Simulation summary

Crystal; Symmetry; Case; Functional; Remark; Result; measured
tetragonal SnBeSb₂(001); No. 122; outermost layer half a plane of Sb, subsurface BeSn, from the bulk band edges; HSE06; -; surface IP 4.91 eV; -
tetragonal Sn₂Rh₄Ni₂B; No. 139; -; r2SCAN; -; "real dielectric function ε_1(633 nm) -6.0; imaginary permittivity ε″ at 633 nm 24"; -
Nb₃Ge/ZnO(10-10) interface; -; -; r2SCAN; -; interfacial energy σ -0.07 J/m2; -
monoclinic InCuBa₂S₄; No. 4; -; r2SCAN; -; calculated bandgap energy 1.86 eV; -
Na8SnSi6O18; R-3m; -; r2SCAN; -; "hole effective mass in the ab plane 8.6 m₀; c-axis hole mass m_h,c 18 m₀"; -
rhombohedral PbInRh₃S₂; No. 166; -; r2SCAN; -; "imaginary part of the dielectric constant due to interband transitions at 3 eV 12; imaginary part of the dielectric constant due to interband transitions at 5 eV 7.6"; -
monoclinic NpAg₂Rb₂S₄; No. 12; -; r2SCAN+rVV10; -; cell volume per atom 25.1 Å³/atom; -
monoclinic CuRu₂La₂; No. 15; -; r2SCAN; -; average interband contribution to Im(ε) in the 800–2500 nm range 44; -
half-Heusler CuMgSb; -; hole-type charge carriers; r2SCAN + spin-orbit coupling; The undoped crystal's own electrons and holes change the coefficient by 10 μV/K or more up to 10²¹ per cm³ at 300 K, up to 10²¹ at 600 K and up to 10²¹ at 900 K, and the second set's often at heavier doping and lower temperature too. Those values hang on the overlap, and on giving electrons and holes the same relaxation time. r2SCAN can close a real gap. HSE06 gives these bands no gap; "thermopower at 300 K for a doping level of 1e+18 cm⁻³ 0 uV/K; thermopower at 300 K for a doping level of 1e+19 cm⁻³ 0 uV/K; thermopower at 300 K for a doping level of 1e+20 cm⁻³ 1 uV/K; thermopower at 300 K for a doping level of 1e+21 cm⁻³ 11 uV/K"; -
triclinic cobalt pyrophosphate; No. 2; -; r2SCAN+U; -; separation of the two highest valence bands in the VBM spin channel 0.00 eV; -
tetragonal IrRh₃; No. 139; 193Ir Mössbauer effect; r2SCAN; -; Ir Mössbauer shift δ (w.r.t. Ir metal) 0.67 mm/s; -
monoclinic Zn₂HgMgTe₂Se₂; No. 5; -; HSE06; -; calculated bandgap energy 1.78 eV; -
orthorhombic gadolinium manganite; No. 62; -; r2SCAN+U; -; "first-order pressure coefficient of the electronic gap -35.5 meV/GPa; calculated volumetric deformation potential of the energy gap 5.75 eV; calculated logarithmic volume derivative of the minimum direct bandgap 5.70 eV; logarithmic volume derivative of the magnetic moment 0.08; bulk modulus −V(∂P/∂V) 162 GPa"; bulk modulus 190 GPa (orthorhombic, synchrotron XRD)
ScZr11N16; Cm; -; r2SCAN; -; "shear modulus G 106 GPa; E-modulus 268 GPa"; -
tetragonal PdBi₂O₄; No. 130; -; PBEsol; -; cell volume per atom 15.5 Å³/atom; volume 15.68 Å³/atom (diffraction)
a-Se₃₉S₃₁Ge₂₃P₇; -; -; r2SCAN+rVV10; a learned potential made the glass; mass density ρ_m 3.41 g/cm³; -